DFT results

When Pd5CdTe2 (I4/mmm) (no spin) is calculated with DFT (r2SCAN), the formation energy is -0.35 eV/atom.
We ran DFT-PBE on Mo4NiSiB2 (I4/mcm) and found that its formation energy is -0.38 eV/atom.
When Heusler TiRu2Al (Fm-3m) is calculated with DFT-PBE, the formation energy is -0.77 eV/atom.
When 4Hc-TaSe2 is calculated with optB86b-vdW, the formation energy is -0.82 eV/atom.
When Cs2PdI3Cl3 (R3m) is calculated with r²SCAN+rVV10, the formation energy is -1.21 eV/atom.
We ran r²SCAN+rVV10 on BaSrAl8Te14 (Pm) and found that its formation energy is -0.78 eV/atom.
We ran DFT (r2SCAN) on LuAlC (Cmcm) and found that its formation energy is -0.56 eV/atom.
We ran DFT (r2SCAN) on BaSrTi2O6 (P63/mmc) and found that its formation energy is -3.35 eV/atom.
We ran r²SCAN+rVV10 on NaIn2GaF6 (Fm-3m) and found that its formation energy is -2.53 eV/atom.
As measured, NaNO3 (R-3c) has a formation enthalpy of -466.68 kJ/mol, or -0.96736 eV/atom (298 K). When nitratine (NaNO3) (R-3c) is calculated with DFT-PBE (remark: doubtful: it includes the strain energy of another functional's geometry), the formation energy is -0.95 eV/atom.
We ran hybrid DFT (HSE06) on SrZn3O4 (I-42m) and found that its formation energy is -1.76 eV/atom.
We ran PBE+D4 on a 2D sheet of GaS (R-3m) (1 layer) (remark: doubtful: it includes the strain energy of another functional's geometry) and found that its formation energy is -0.67 eV/atom.
When ZrCCl8 (P-1) is calculated with DFT (r2SCAN), the formation energy is -1.14 eV/atom.
We ran DFT (r2SCAN) on Mn2NiBi2 (P63mc) and found that its formation energy is -0.09 eV/atom.
We ran DFT (r2SCAN) on ordered Zr0.75Ti0.25N (Pm-3m) and found that its formation energy is -1.89 eV/atom.
When CrV(BO3)2 (R-3) is calculated with hybrid DFT (HSE06), the formation energy is -2.57 eV/atom.
We ran DFT (r2SCAN) on Lu2ZrF10 (P21) and found that its formation energy is -4.21 eV/atom.
We ran DFT (r2SCAN) on PaTaN3 (Cmcm) and found that its formation energy is -1.64 eV/atom.
We ran DFT (r2SCAN) on LiSc2Pb (I4/mmm) and found that its formation energy is -0.33 eV/atom.
We ran DFT (r2SCAN) on La3Au3Sb4 (I-43d) and found that its formation energy is -1.09 eV/atom.
We ran DFT (r2SCAN) on Li5O(OH)3 (Ama2) and found that its formation energy is -1.70 eV/atom.
When Sc3RhC4 (Immm) is calculated with r²SCAN+rVV10, the formation energy is -0.64 eV/atom.
When Li3Pd2Pt (P-6m2) is calculated with rev-vdW-DF2, the formation energy is -0.49 eV/atom.
We ran DFT (r2SCAN) on NbWC (P4/nmm) and found that its formation energy is -0.43 eV/atom.
In the lab, Cs2GeCl6 (Fm-3m) shows a formation enthalpy of -1451 kJ/mol (single crystal, 298 K). When Cs2GeCl6 (Fm-3m) is calculated with LAK (remark: doubtful: it includes the strain energy of another functional's geometry), the formation energy is -1.72 eV/atom.
We ran DFT (r2SCAN) on RbNaHfF6 (Pna21) and found that its formation energy is -3.68 eV/atom.
When Zr2Fe11Si6 (R-3m) is calculated with DFT (r2SCAN), the formation energy is -0.35 eV/atom.
We ran r²SCAN+rVV10 on HfNAt (Pmmn) and found that its formation energy is -1.54 eV/atom.
We ran DFT (LDA) on HfNbN2 (P-6m2) and found that its formation energy is -1.85 eV/atom.
We ran DFT-PBE on TiMoCo6 (P-6m2) and found that its formation energy is -0.13 eV/atom.
Experimentally, RhAl (Pm-3m) has a formation enthalpy of -212.7 kJ/mol (powder, direct synthesis calorimetry). We ran revPBE on B2 RhAl and found that its formation energy is -1.09 eV/atom.
When RbFeF6 (R-3) is calculated with r²SCAN+U, the formation energy is -2.26 eV/atom.